| Compound | Space group | System | Method | Remark | Result | measured |
|---|---|---|---|---|---|---|
| V<sub>2</sub>Ta<sub>4</sub>C<sub>3</sub>As<sub>3</sub> | C2/c, #15 | - | DFT (r2SCAN) | - | magnetic moment per atom 0.00 μB/atom | - |
| Be<sub>3</sub>ZnRbF<sub>9</sub> | P-6c2, #188 | native Be interstitial, in the growth that favours it most | r2SCAN with HSE06 band edges | further charges may be stable | defect formation energy at mid-gap 1.67 eV | - |
| Ba<sub>4</sub>O<sub>3</sub> | P-43m, #215 | - | r2SCAN+rVV10 | - | bulk modulus K 35 GPa | - |
| HfCo<sub>2</sub>Si<sub>2</sub> | Fmmm, #69 | - | DFT-PBEsol | doubtful: it relaxed to a cell whose proportions differ from the given one's by over 8% | volume per atom 13.0 A^3/atom | - |
| Fe6Ga2B | Fm-3m | - | DFT (r2SCAN) | - | volume per atom 11.8 A^3/atom | - |
| R-3m Ba3Nb2O8(01-15) on P-3m1 SrMg2Bi2(10-11) | - | - | r2SCAN+rVV10 | - | separation work 0.768 J m⁻²; d<sub>min</sub> (film–substrate) 1.95 Å; dipole-induced potential shift at the interface -0.589 eV | - |
| Al<sub>2</sub>Mg<sub>9</sub>Ba | I4<sub>1</sub>/amd, #141 | - | DFT (r2SCAN) | - | absorption cross section per unit volume of a small sphere in water from 400 to 700 nm 9.4 μm²/μm³; absorption cross section per unit volume of a small sphere in water from 700 to 1350 nm 2.6 μm²/μm³ | - |
| YZrCu2 | Fm-3m | - | DFT-PBEsol | - | C12 84.58 GPa; C44 35.54 GPa; maximum site-projected spin moment 0.247 μ_B; unscreened plasma energy averaged over polarisation directions 4.452 eV; bulk resistivity × MFP, directional mean 9.602 10⁻¹⁶ Ω m²; polycrystalline Poisson's ratio ν (Hill average) 0.366 | - |
| C<sub>12</sub>H<sub>8</sub>S<sub>4</sub> | P-1, #2 | - | hybrid DFT (HSE06) | - | calculated min. direct gap 3.26 eV; calculated E<sub>g</sub>^SOC 3.18 eV | - |
| PdHfAs | P-62m, #189 | - | PBEsol with spin–orbit coupling | - | Drude plasma frequency 2.7 eV; root-mean-square Fermi velocity 0.32 ×10⁶ m/s; electron–phonon coupling-weighted log-average phonon energy ħω_log 11 meV; Allen–Dynes root-mean-square phonon frequency ω<sub>2</sub> 14 meV; product λ⟨ω²⟩ of electron-phonon coupling strength and mean-square phonon energy 100 meV²; energy below which phonons contribute 50% of the EPC constant λ 11 meV | - |
| C<sub>9</sub>H<sub>14</sub>N<sub>2</sub>O<sub>2</sub> | P2<sub>1</sub>, #4 | - | r2SCAN+rVV10 | - | ΔE(VB1–VB2) 0.02 eV | - |
| tetragonal MnN | - | +0.8% biaxial strain in the (001) plane | hybrid DFT (HSE06) | - | density of states N(E) averaged over approximately E<sub>F</sub> ± 0.4 eV 0.207 states/eV per atom; ω<sub>max</sub>(Γ) of the simulation cell 566.0 cm⁻¹; maximum site-projected spin moment 3.745 μ_B; total energy per atom referenced to zero strain 1.824 meV/atom; direction-averaged in-plane stress σ<sub>ip</sub> (positive for tension) 3.773 GPa | unstrained MnN (theta-MnN, tetragonally distorted NaCl type, I4/mmm): ordered moment 3.3 μB (for Mn, 300 K, neutron powder diffraction) |
| FeCo2Pt3Ni2 | P4mm | - | SevenNet-0 (machine-learned potential) | - | volume per atom 12.8 A^3/atom | - |
| Hg<sub>2</sub>Rb<sub>3</sub>Cl<sub>7</sub> | I4/mmm, #139 | - | HSEsol | - | magnetic moment per atom 0.00 μB/atom | - |
| VGeP | P4/nmm, #129 | on the lattice of TaGeP | hybrid DFT (HSE06) | - | calculated band-gap energy 0.00 eV | - |
| MnGe | P6<sub>3</sub>/mmc, #194 | - | DFT (r2SCAN) | - | volume per atom 16.3 A^3/atom | - |
| Pt<sub>7</sub>Ca<sub>10</sub>Si<sub>3</sub> | P6<sub>3</sub>/mcm, #193 | - | DFT (r2SCAN) | - | color coordinate L* 80; a* (CIELAB colour) -2; colour coordinate b* 18; colour coordinate C* (CIELAB) 18 | - |
| Zr6FeCd5 | Immm | at 2 GPa | DFT-PBEsol | - | volume per atom 19.7 A^3/atom | - |
| Ge2Bi2S5 | Cm | - | HSE12 | - | calculated min. direct gap 1.211 eV | - |
| TaBSe | R-3m, #166 | - | DFT (r2SCAN) | - | volume per atom 15.6 A^3/atom | - |
| V2O5 | Pnma | - | r2SCAN+rVV10 | - | centroid of the V-projected phonon DOS 393 cm⁻¹; centroid of the O-projected phonon DOS 430 cm⁻¹ | - |
| CrAg<sub>2</sub>Cs<sub>2</sub>Te<sub>4</sub> | C2/m, #12 | - | hybrid DFT (HSE06) | - | volume per atom 32.9 A^3/atom | - |
| Rb3CmV2O8 | P-3m1 | - | DFT (r2SCAN) | - | DOS effective mass m<sub>d</sub>* of the conduction band 2.6 m₀; effective density of states in the conduction band at 300 K 1.1e+20 cm^-3; gap to the next-higher conduction band in the same spin channel 0.00 eV; effective mass of a hole (m*<sub>h</sub>) 10 m₀; hole DOS effective mass 11 m₀; valence band effective density of states N<sub>v</sub> at 300 K 8.8e+20 cm^-3 | - |
| rhombohedral Ga<sub>3</sub>PO<sub>7</sub>(11-20)/hexagonal lithium peroxide (10-12) interface | - | - | r2SCAN+rVV10 with HSE06 band edges | - | valence-band offset (Ga<sub>3</sub>PO<sub>7</sub> minus LiO) -1.74 eV; conduction-band offset (Ga<sub>3</sub>PO<sub>7</sub> minus LiO) -0.63 eV | - |